Simulation summary

Task: estimate the r2SCAN result for intermetallic Hf2RhAu3 (P4mm, no. 99) (uniaxially strained by +1% along [110]).
Answer: a 3.519 Å, c-axis length 8.656 Å, mass per unit volume 16.28 g/cm^3, ⟨dNN⟩ 2.815 Å, shortest Au–neighbor distance in the first coordination shell 2.792 Å and distance from Au to its farthest first-shell neighbor 3.013 Å

Task: estimate the HSE06 result for a Cs-on-K substitution (CsK) in potassium tritelluride (K2Te3) (Pnma, no. 62) (1 out of 24).
Answer: a 16.16 Å, lattice parameter b 10.31 Å, c-axis length 4.744 Å, average distance from the dopant site to its 8 nearest neighbors 3.851 Å and lattice volume change on a per-atom basis 0.935 %

Q: What does r2SCAN give for an In-on-Al substitution (InAl) in Ta5Al3C (tantalum aluminum carbide) (P-31m, no. 162) (1 out of 18)?
A: The a is 7.787 Å, the c-axis length is 5.320 Å, the average distance from the dopant site to its 11 nearest neighbors is 2.886 Å and the lattice volume change on a per-atom basis is 0.678 %.

Task: estimate the r2SCAN result for a Ta-on-Sn substitution (TaSn) in full-Heusler Co2MnSn (1 out of 8).
Answer: a 5.950 Å, average distance from the dopant site to its 8 nearest neighbors 2.516 Å and lattice volume change on a per-atom basis -0.033 %

Task: estimate the r2SCAN result for Ge12Si3Sn (P3m1, no. 156) (biaxially strained by +1.5% in the (0001) plane).
Answer: a 4.069 Å, c-axis length 26.25 Å, mass per unit volume 4.740 g/cm^3, ⟨dNN⟩ 2.454 Å, shortest Si–neighbor distance in the first coordination shell 2.398 Å and distance from Si to its farthest first-shell neighbor 2.469 Å

Task: estimate the revPBE+D3 result for La2ZrS5 (Pnma).
Answer: a 11.255 Å, lattice parameter b 8.177 Å and c-axis length 7.286 Å
Experimentally, it has a = 11.478, b = 8.201, c = 7.38 Å (100 K, diffraction, on the paper's own axes).

Q: What does AM05 give for EuKPSe4 (P2_1/m, no. 11)?
A: The a is 6.794 Å, the lattice parameter b is 6.871 Å, the c-axis length is 9.220 Å and the angle β between lattice vectors a and c is 107.66 degrees.
When it is measured, a = 6.847, b = 6.952, c = 9.044 Å (crystal structure refinement, on the paper's own axes).

Task: estimate the r2SCAN result for Cl4F2OsRb2 (C2/m, no. 12).
Answer: a 11.23 Å, lattice parameter b 7.040 Å and c-axis length 5.670 Å

Q: What does HSE06 give for sodium oxide (Na2O) (Fd-3m, no. 227) (biaxially strained by +1% in the (111) plane)?
A: The a is 9.954 Å, the mass per unit volume is 0.835 g/cm^3, the ⟨dNN⟩ is 2.154 Å, the shortest O–neighbor distance in the first coordination shell is 2.151 Å, the distance from O to its farthest first-shell neighbor is 2.157 Å and the lattice strain Δd/d0 of the (111) planes is -1.161 %.
Measurements on unstrained Na2O (Fm-3m) find a density of 2.36 g/cm³.

Q: What does revPBE+D3 give for calcium ferrite-type strontium indate?
A: The a is 9.881 Å, the lattice parameter b is 3.298 Å and the c-axis length is 11.584 Å.
As measured, it has a = 9.809, b = 3.265, c = 11.449 Å (diffraction, on the paper's own axes).

Q: What does r2SCAN give for an Au-on-Mg substitution (AuMg) (next to 2 Ga, 8 Mg and 2 Zn) in intermetallic Mg6ZnGa (Fmmm, no. 69) (1 out of 24)?
A: The a is 6.327 Å, the c-axis length is 12.30 Å, the average distance from the dopant site to its 12 nearest neighbors is 2.995 Å and the lattice volume change on a per-atom basis is -1.436 %.

Q: What does r2SCAN give for delafossite CuO2Sc (R-3m, no. 166)?
A: The a is 3.224 Å, the c-axis length is 17.10 Å, the mass per unit volume is 4.548 g/cm^3 and the ⟨dNN⟩ is 1.902 Å.
As measured, CuO2Sc (R-3m) has a = 3.216, c = 17.089 Å (diffraction).